DFT results

| formula | symmetry | system | method | result | expt. |
|---|---|---|---|---|---|
| B1 H4 Li1 O4 | I-4, #82 | - | r2SCAN+rVV10 | volumetric mass density 1.81 g/cm3; energy above the convex hull of competing phases 39 meV/atom; cohesive energy (E<sub>coh</sub>) 4.52 eV/atom | B1 H4 Li1 O4 (Pbca): density = 1.79 g/cm³ |
| Na<sub>3</sub>MgNi<sub>4</sub>O<sub>8</sub> (sodium magnesium nickel oxide) | P2/m, #10 | - | r2SCAN meta-GGA | volumetric mass density 4.95 g/cm3; energy above the convex hull of competing phases 22 meV/atom; cohesive energy (E<sub>coh</sub>) 4.44 eV/atom | - |
| B1 F7 Pd1 | P2/c, #13 | - | r2SCAN meta-GGA | volumetric mass density 3.35 g/cm3; energy above the convex hull of competing phases 98 meV/atom; cohesive energy (E<sub>coh</sub>) 3.82 eV/atom; DOS(E<sub>F</sub>) 0.31 per eV per atom | - |
| Li<sub>2</sub>Pd<sub>3</sub>O<sub>7</sub> (lithium palladium oxide) | P-3c1, #165 | - | r2SCAN meta-GGA | volumetric mass density 5.45 g/cm3; energy above the convex hull of competing phases 65 meV/atom; cohesive energy (E<sub>coh</sub>) 3.85 eV/atom | - |
| Ag2TcCl6 | R-3 | - | r2SCAN+rVV10 | volumetric mass density 4.33 g/cm3; energy above the convex hull of competing phases -30 meV/atom; cohesive energy (E<sub>coh</sub>) 3.22 eV/atom | - |
| rock-salt TaC | Fm-3m | +1.6% biaxial strain in the (001) plane | DFT (PBEsol) | volumetric mass density 14.26 g/cm3; average nearest-neighbor distance 2.208 Å; shortest bond length from C to its first coordination sphere 2.208 Å; d<sub>max</sub> from C to its first coordination shell 2.255 Å; strain perpendicular to the (001) plane -0.526 % | unstrained TaC (cubic, Fm-3m): density = 14.5 g/cm³ (293 K) |
| Zn<sub>2</sub>SnO<sub>4</sub> (zinc tin oxide) | Pbam, #55 | - | r2SCAN meta-GGA | volumetric mass density 6.44 g/cm3; energy above the convex hull of competing phases 36 meV/atom; cohesive energy (E<sub>coh</sub>) 4.21 eV/atom | Zn2SnO4 (spinel, Fd-3m): density = 6.393 g/cm³ (X-ray density) |
| CaLaNi2C4 | Amm2 | - | r2SCAN meta-GGA | volumetric mass density 5.43 g/cm3; cohesive energy (E<sub>coh</sub>) 6.03 eV/atom; DOS(E<sub>F</sub>) 0.35 per eV per atom | - |
| NaSeCN | Pnma | - | DFT (PBE) | volumetric mass density 2.43 g/cm3; energy above the convex hull of competing phases 180 meV/atom; cohesive energy (E<sub>coh</sub>) 4.45 eV/atom | - |
| As1 Np1 S1 | P2<sub>1</sub>/m, #11 | - | r2SCAN meta-GGA | volumetric mass density 8.69 g/cm3; energy above the convex hull of competing phases -118 meV/atom; cohesive energy (E<sub>coh</sub>) 5.04 eV/atom; DOS(E<sub>F</sub>) 0.10 per eV per atom | - |
| LuUO4 | R-3m | - | r2SCAN+rVV10 | volumetric mass density 10.66 g/cm3; cohesive energy (E<sub>coh</sub>) 7.45 eV/atom | - |
| NbRuAs (niobium ruthenium arsenide) | P6<sub>3</sub>mc, #186 | - | r2SCAN meta-GGA | volumetric mass density 9.17 g/cm3; energy above the convex hull of competing phases 195 meV/atom; cohesive energy (E<sub>coh</sub>) 5.61 eV/atom; DOS(E<sub>F</sub>) 0.12 per eV per atom | - |
| LiIrAs (lithium iridium arsenide) | Pnma, #62 | NSP calculation | r2SCAN meta-GGA | volumetric mass density 9.77 g/cm3; cohesive energy (E<sub>coh</sub>) 4.43 eV/atom; DOS(E<sub>F</sub>) 0.374 per eV per atom | - |
| Ba2 F4 Na2 Te1 | Cmmm, #65 | - | r2SCAN+rVV10 | volumetric mass density 4.74 g/cm3; cohesive energy (E<sub>coh</sub>) 4.58 eV/atom | - |
| Ca<sub>2</sub>MnOsO<sub>6</sub> (calcium manganese osmium oxide) | P2<sub>1</sub>/c, #14 | - | DFT (PBE) | volumetric mass density 6.18 g/cm3; cohesive energy (E<sub>coh</sub>) 5.53 eV/atom; DOS(E<sub>F</sub>) 0.17 per eV per atom | - |
| RbGa2NbO6 | P6322 | - | r2SCAN+rVV10 | volumetric mass density 4.40 g/cm3; cohesive energy (E<sub>coh</sub>) 5.37 eV/atom | - |
| CaTc<sub>2</sub> intermetallic | P6<sub>3</sub>/mmc, #194 | - | r2SCAN meta-GGA | volumetric mass density 7.18 g/cm3; cohesive energy (E<sub>coh</sub>) 4.63 eV/atom; DOS(E<sub>F</sub>) 0.782 per eV per atom | - |
| rock-salt BaO | - | - | DFT (PBEsol) | volumetric mass density 6.16 g/cm3 | density = 6.09 g/cm³ (halite, calculated from molar volume) |
| Li<sub>3</sub>AuSn intermetallic | R3m, #160 | - | r2SCAN+rVV10 | volumetric mass density 6.85 g/cm3; cohesive energy (E<sub>coh</sub>) 2.85 eV/atom; DOS(E<sub>F</sub>) 0.232 per eV per atom | - |
| Li2PtAl | F-43m | - | DFT (PBEsol) | volumetric mass density 7.280 g/cm3; average nearest-neighbor distance 2.595 Å; a-axis length 5.993 Å; average nearest-neighbor distance at the 8-coordinate Pt site 2.595 Å | a = 5.996 Å (diffraction) |
| Be1 O4 S1 | P-43n, #218 | - | r2SCAN meta-GGA | volumetric mass density 2.00 g/cm3; energy above the convex hull of competing phases 14 meV/atom; cohesive energy (E<sub>coh</sub>) 4.99 eV/atom | Be1 O4 S1 (I-4): density = 2.54 g/cm³ (298 K, X-ray density, ambient temperature, crystallographic) |
| H3 Mn1 O3 | Cc, #9 | - | r2SCAN+rVV10 | volumetric mass density 3.28 g/cm3; energy above the convex hull of competing phases 36 meV/atom; cohesive energy (E<sub>coh</sub>) 4.14 eV/atom; DOS(E<sub>F</sub>) 0.03 per eV per atom | - |
| Ca2 N1 Nb1 O3 | Pca2<sub>1</sub>, #29 | - | r2SCAN+rVV10 | volumetric mass density 4.16 g/cm3; cohesive energy (E<sub>coh</sub>) 6.28 eV/atom | - |
| CaMoO3 | P-1 | - | r2SCAN+U | volumetric mass density 4.68 g/cm3; energy above the convex hull of competing phases 63 meV/atom | CaMoO3 (perovskite type, Pnma): density = 5.171 g/cm³ (X-ray cell volume) |
| CsBaP | F-43m | - | r2SCAN+rVV10 | volumetric mass density 4.07 g/cm3; energy above the convex hull of competing phases 190 meV/atom; cohesive energy (E<sub>coh</sub>) 2.92 eV/atom | - |
| Hf1 S3 Se2 | Cmcm, #63 | - | r2SCAN+rVV10 | volumetric mass density 4.97 g/cm3; energy above the convex hull of competing phases 99 meV/atom; cohesive energy (E<sub>coh</sub>) 4.38 eV/atom | - |
| Ge1 Mg2 N2 Na1 | P2<sub>1</sub>/m, #11 | - | r2SCAN+rVV10 | volumetric mass density 3.14 g/cm3; energy above the convex hull of competing phases 297 meV/atom; cohesive energy (E<sub>coh</sub>) 3.47 eV/atom; DOS(E<sub>F</sub>) 0.08 per eV per atom | - |
| Li<sub>3</sub>Rh<sub>2</sub> intermetallic | Pnma, #62 | - | r2SCAN+rVV10 | volumetric mass density 4.56 g/cm3; cohesive energy (E<sub>coh</sub>) 3.30 eV/atom; DOS(E<sub>F</sub>) 0.62 per eV per atom | - |
| Rb3MoN3 | Cmcm | - | r2SCAN meta-GGA | volumetric mass density 3.93 g/cm3; cohesive energy (E<sub>coh</sub>) 3.55 eV/atom | - |
| Ca<sub>5</sub>Au<sub>4</sub> intermetallic | P2<sub>1</sub>/c, #14 | - | r2SCAN meta-GGA | volumetric mass density 6.96 g/cm3; energy above the convex hull of competing phases -3 meV/atom; cohesive energy (E<sub>coh</sub>) 3.47 eV/atom; DOS(E<sub>F</sub>) 0.50 per eV per atom | - |
| Ag | Fm-3m | -1% biaxial strain in the (001) plane | DFT (PBEsol) | volumetric mass density 10.81 g/cm3; average nearest-neighbor distance 2.837 Å; shortest bond length from Ag to its first coordination sphere 2.837 Å; d<sub>max</sub> from Ag to its first coordination shell 2.875 Å; strain perpendicular to the (001) plane 1.589 % | unstrained Ag (Fm-3m): density = 10.5 g/cm³ (bulk) |
| MoIrCo<sub>2</sub> intermetallic | P4/mmm, #123 | - | DFT (PBEsol) | volumetric mass density 13.74 g/cm3; average nearest-neighbor distance 2.580 Å; a-axis length 3.687 Å; unit cell dimension c 3.609 Å; average nearest-neighbor distance at the 12-coordinate Mo site 2.589 Å | - |